First-principles data

When Pd₄Au₃ intermetallic (R3̄m) is calculated with r2SCAN meta-GGA, the bulk modulus is 168 GPa.
When a tellurium self-interstitial (Teᵢ) in ordered MgTe₀.₅Se₀.₅ (P3m1) is calculated with r2SCAN+rVV10 with HSE06 band edges, the unpaired electrons (charge +2) is 0.00, the unpaired electrons (charge +1) is 1, the unpaired electrons (charge 0) is 0.00 and the unpaired electrons (charge -2) is 0.00.
We ran r2SCAN meta-GGA on the scandium titanium oxide Sc₂TiO₅ (Pnma) and found that its volume is 11.1 Å³/atom.
We ran MACE-MPA-0+D3(BJ) (machine-learned potential) on orthorhombic CuGeO₃ (+1% biaxial strain in the (001) plane, other dimensions held) (remark: not the ground state; without LO-TO splitting) and found that its highest zone-center phonon is 705 cm-1. Experimentally, unstrained CuGeO3 (orthorhombic, Pmma) has a highest zone-centre phonon of 880 cm⁻¹ (powder, 300 K, FT-Raman spectroscopy).
When Al₃P₂Sb (I4̄m2) is calculated with QSGW, the calculated band gap is 1.85 eV.
We ran LAK on LiNbPt₂ intermetallic (P4/mmm) (+2% biaxial strain in the (001) plane) and found that its volume is 15.3 Å³/atom.
When Na vacancy in CsNaTe (P4/nmm) is calculated with r2SCAN+rVV10 with HSE06 band edges (remark: further charges may be stable), the emission width at 300 K (electron capture at charge 0) is 0.33 eV.
When TaB (001) (Cmcm) on a Lu₂SiO₅ (201̄) (C2/c) substrate is calculated with r2SCAN+rVV10, the shortest distance across is 1.97 Å and the interface dipole is 0.65 eV.
We ran DFT (PBEsol) on rhombohedral Bi (R3̄m) (+2% biaxial strain in the (10-10) plane) and found that its density of states within about 0.2 eV of the Fermi level is 0.112 states/eV per atom, its energy relative to the unstrained cell is 4.653 meV/atom and its mean in-plane stress, positive in tension is 1.109 GPa.
We ran HSE06 hybrid DFT on a random alloy of Ni0.75Fe0.25CO3 (R-3c) and found that its calculated band gap is 3.37 eV.
We ran r2SCAN+U on O₁₄P₄V₃Zn (P2₁/c) and found that its magnetic moment is 0.00 μB/atom.
We ran EAM (force field) on Ta2MoNi (P4/mmm) and found that its volume is 15.5 Å³/atom.